Calculations on CaHfO [P3̄m1] with r2SCAN yield a mean atomic volume of 17 Å³ per atom.
Calculations on WSi₂ [Cmcm] with PBEsol yield a mean atomic volume of 14 Å³ per atom. In the lab, WSi2 (I4/mmm) shows a volume of 13.48 Å³/atom (diffraction).
With r2SCAN, we obtain for LiAuC₂ [P6̄m2] an energy above hull (E_hull) of 450 meV per atom, an atomization energy per atom of 4.87 eV/atom, a mass per unit volume of 5.86 g/cm³ and a heat of formation with spin-orbit effects included of 0.183 eV/atom.
Calculations on Sc2SnC [R-3m] with r2SCAN yield a V_zz(C) of 0.47 ×10²¹ V/m² and an EFG asymmetry parameter η at the C site of 0.00.
With HSE06, we obtain for Ag₂CuTaTe₄ [P4̄2m] a theoretical smallest direct band-gap energy E_g,dir of 2.23 eV, a theoretical electronic band gap E_g with SOC included of 1.65 eV and a theoretical minimum direct band gap with spin-orbit coupling of 2.20 eV.
With PBEsol, we obtain for Ir replacing Co in olivine-type CoPO₄ (site fraction 1/8) (remark: not the ground state) an energy of substitution of 0.6 eV.
Calculations on ordered CsTa₀.₄Nb₀.₆O₂F₂ [Cm] with r2SCAN yield a net spin moment of 0.0 μ_B/atom.
With r2SCAN, we obtain for ZrPtZn [Cmcm] a magnitude of the Zn quadrupole coupling constant of 20.2 MHz and a max. NQR freq. (Zn) of 5.94 MHz.
Calculations on WC-type MoC with r2SCAN with spin–orbit coupling (remark: The undoped crystal's own electrons and holes change the coefficient by 10 μV/K or more up to 10²¹ per cm³ at 300 K, up to 10²¹ at 600 K and up to 10²¹ at 900 K, and the second set's often at heavier doping and lower temperature too. Those values hang on the overlap, and on giving electrons and holes the same relaxation time. r2SCAN can close a real gap. HSE06 gives these bands no gap) yield an intrinsic a-axis conductivity normalised by the relaxation time τ at room temperature of 380 ×10¹⁸ per Ω m s, an intrinsic a-axis conductivity normalised by the relaxation time τ at 600 K of 390 ×10¹⁸ per Ω m s, an intrinsic a-axis conductivity normalised by the relaxation time τ at 900 K of 390 ×10¹⁸ per Ω m s, a relaxation-time-normalized electrical conductivity of the undoped crystal parallel to the c axis at room temperature of 280 ×10¹⁸ per Ω m s, a relaxation-time-normalized electrical conductivity of the undoped crystal parallel to the c axis at 600 K of 280 ×10¹⁸ per Ω m s and a relaxation-time-normalized electrical conductivity of the undoped crystal parallel to the c axis at 900 K of 290 ×10¹⁸ per Ω m s.
With r2SCAN+rVV10 with HSE06 band edges, we obtain for tetragonal AgGaSe₂(101) deposited on cubic GeTe(110) a VBO (AgGaSe₂ − GeTe) of -1.02 eV and a CBO (AgGaSe₂ − GeTe) of 0.08 eV.
With HSE06, we obtain for YMoB₄ [P6/mmm] a theoretical band-gap energy of 0.0 eV. As measured, YMoB4 (Pbam) has a band gap of 0.28 eV (resistivity vs temperature).
Calculations on mohite (Cu₂SnS₃) with r2SCAN with spin–orbit coupling (remark: The undoped crystal's own electrons and holes change the coefficient by 10 μV/K or more up to 10¹⁹ per cm³ at 300 K, up to 10²⁰ at 600 K and up to 10²⁰ at 900 K, and the second set's often at heavier doping and lower temperature too. Those values, of which some even have their sign reversed, hang on the gap, and on giving electrons and holes the same relaxation time. r2SCAN usually makes a gap too narrow. HSE06 gives these bands a gap of 0.57 eV) yield an intrinsic electrical conductivity in the most conductive direction divided by the relaxation time at room temperature of 1.4 ×10¹⁸ per Ω m s, an intrinsic electrical conductivity in the most conductive direction divided by the relaxation time at 600 K of 3.2 ×10¹⁸ per Ω m s, an intrinsic electrical conductivity in the most conductive direction divided by the relaxation time at 900 K of 5.9 ×10¹⁸ per Ω m s, a second-largest eigenvalue of the σ/τ tensor at zero doping and 300 K of 0.72 ×10¹⁸ per Ω m s, a second-largest eigenvalue of the σ/τ tensor at zero doping and 600 K of 2.1 ×10¹⁸ per Ω m s and a second-largest eigenvalue of the σ/τ tensor at zero doping and 900 K of 3.8 ×10¹⁸ per Ω m s.